First-principles data

r2SCAN+rVV10 run on Li2Cu2HfTe4 [C2/m] finished: computed band gap = 0.00 eV
G0W0@r2SCAN run on xenotime YPO4 [I41/amd], on the r2SCAN structure finished: computed band gap = 9.23 eV; vs lab value: optical gap = 8.55 eV (powder, 7 K, exciton peak in VUV luminescence excitation spectrum)
r²SCAN run on Y2Rh3CuGe4 [P-4m2] finished: computed band gap = 0.00 eV
HSE run on Pt4MgGa5 [Cm], uniaxial strain ∥ [001]: +2% finished: computed band gap = 0.00 eV
r²SCAN run on Ti5Al11 [P4mm] finished: computed band gap = 0.00 eV
rMS-RPBEl run on Mg4Ru2CuAg [P4/mmm], SL with (m, n) = (1, 1) finished: computed band gap = 0.00 eV
HSE run on LSO (Lu2SiO5) finished: computed band gap = 6.25 eV; vs lab value: optical gap = 6.6 eV (8 K)
HSE run on GaC4N2H4Cl3 [C2/c] finished: computed band gap = 4.51 eV